Simulation summary

Within DFT (r2SCAN), Sc2AlB6 [P6/mmm] is found to have a cell volume per atom of 9.4 A^3/atom.

Within r²SCAN+rVV10, rhombohedral ordered CaMg0.5Cd0.5S2 [#166] is found to have a cell volume per atom of 20.8 A^3/atom.

cubic scandium nitride was studied in DFT (PBEsol), where its cell volume per atom equals 11.2 A^3/atom. As measured, ScN (Fm-3m) has a volume of 10.94 Å³/atom (diffraction).

Within r²SCAN+rVV10, PdO2 [P-3m1] is found to have a cell volume per atom of 11.1 A^3/atom.

Within bond-order (force field), zinc-blende GaAs [F-43m] (-1.5% biaxial strain in the (111) plane) is found to have a cell volume per atom of 22.2 A^3/atom. In experiments on unstrained GaAs (F-43m), the volume is 22.59 Å³/atom (diffraction).

Within PET-MAD-S 1.6 (machine-learned potential), hexagonal close-packed magnesium is found to have a cell volume per atom of 22.8 A^3/atom. In the lab, it shows a volume of 23.24 Å³/atom (diffraction).

Mg5Pb [R3] was studied in DFT (r2SCAN), where its cell volume per atom equals 24.1 A^3/atom.

InGaAlP3 [Imm2] was studied in DFT (PBE), where its cell volume per atom equals 22.6 A^3/atom.

Within AM05, TaHfCN [P4/mmm] is found to have a cell volume per atom of 11.1 A^3/atom.

Within DFT (LDA), orthorhombic Pd5SrSi3 [#63] is found to have a cell volume per atom of 16.6 A^3/atom.

Within r²SCAN+rVV10, tetragonal ordered Mg0.4Cd0.6S [#119] is found to have a cell volume per atom of 23.9 A^3/atom.

Ga3As2Sb [Imm2] was studied in PET-OMat-S (machine-learned potential), where its cell volume per atom equals 25.8 A^3/atom.

orthorhombic ordered Hf0.25Zr0.25Ti0.5O2 [#25] (under 7.5 GPa pressure) was studied in MACE-MPA-0+D3(BJ) (machine-learned potential), where its cell volume per atom equals 10.1 A^3/atom.

Within optB86b-vdW, α-lead tin fluoride is found to have a cell volume per atom of 16.2 A^3/atom.

Within r²SCAN+rVV10, CdI2-type zinc hydroxide is found to have a cell volume per atom of 7.9 A^3/atom. When Zn(OH)2 (P212121) is measured, the volume is 10.65 Å³/atom (50 K, diffraction).

tetragonal NbSiAs [#129] was studied in PET-MAD-S 1.6 (machine-learned potential), where its cell volume per atom equals 16.2 A^3/atom. Experiment gives NbSiAs (P4/nmm) a volume of 16.04 Å³/atom (diffraction).

orthorhombic Ti2NaN3 [#36] was studied in DFT (r2SCAN), where its cell volume per atom equals 13.4 A^3/atom.

Within DFT (r2SCAN), Au5In [P6322] is found to have a cell volume per atom of 18.1 A^3/atom.

Within MEAM (force field), 2H-aluminum nitride (+3% [1-100] uniaxial strain) is found to have a cell volume per atom of 10.5 A^3/atom. Measurements on unstrained AlN (P63mc) find a volume of 10.43 Å³/atom (diffraction).

Within MEAM (force field), C [Fd-3m] (at 10 GPa) is found to have a cell volume per atom of 5.5 A^3/atom. As measured, C (Fd-3m) at ambient pressure has a volume of 5.67 Å³/atom (303 K, diffraction).

Ca2Y2ZnN4 [I4/mmm] was studied in r²SCAN+rVV10, where its cell volume per atom equals 15.1 A^3/atom.

rhombohedral AlTe6I3 [#167] was studied in r²SCAN+D4, where its cell volume per atom equals 35.8 A^3/atom.

Within DFT (r2SCAN), rhombohedral Ni12Fe5La2 [#166] is found to have a cell volume per atom of 13.3 A^3/atom.

monoclinic CrAgOF5 [#8] was studied in DFT (r2SCAN), where its cell volume per atom equals 12.7 A^3/atom.

chalcopyrite-type copper iron selenide was studied in r²SCAN+rVV10, where its cell volume per atom equals 20.8 A^3/atom. In the lab, CuFeSe2 (P-42c) shows a volume of 21.12 Å³/atom (diffraction).

Within DFT (PBEsol), trigonal Bi2Te [#164] is found to have a cell volume per atom of 33.9 A^3/atom.

cubic rubidium (Rb) [#225] was studied in DFT (r2SCAN), where its cell volume per atom equals 95.4 A^3/atom. When Rb (Im-3m) is measured, the volume is 88.37 Å³/atom (77 K, diffraction).

tetragonal AlIn2N3 [#119] was studied in rSCAN, where its cell volume per atom equals 13.6 A^3/atom.

monoclinic Ti2ZrS6 [#12] was studied in r²SCAN+rVV10, where its cell volume per atom equals 20.5 A^3/atom.

Within DFT (PBEsol), trigonal AlBaGeH [#156] is found to have a cell volume per atom of 20.7 A^3/atom. Measurements on it find a volume of 21.32 Å³/atom (300 K, diffraction).

monoclinic Ti2HfS6 [#12] was studied in DFT (r2SCAN), where its cell volume per atom equals 21.4 A^3/atom.

Within PET-OMAD-S (machine-learned potential), hexagonal PdLi [#187] is found to have a cell volume per atom of 13.5 A^3/atom. When PdLi (P-6m2) is measured, the volume is 13.85 Å³/atom (diffraction).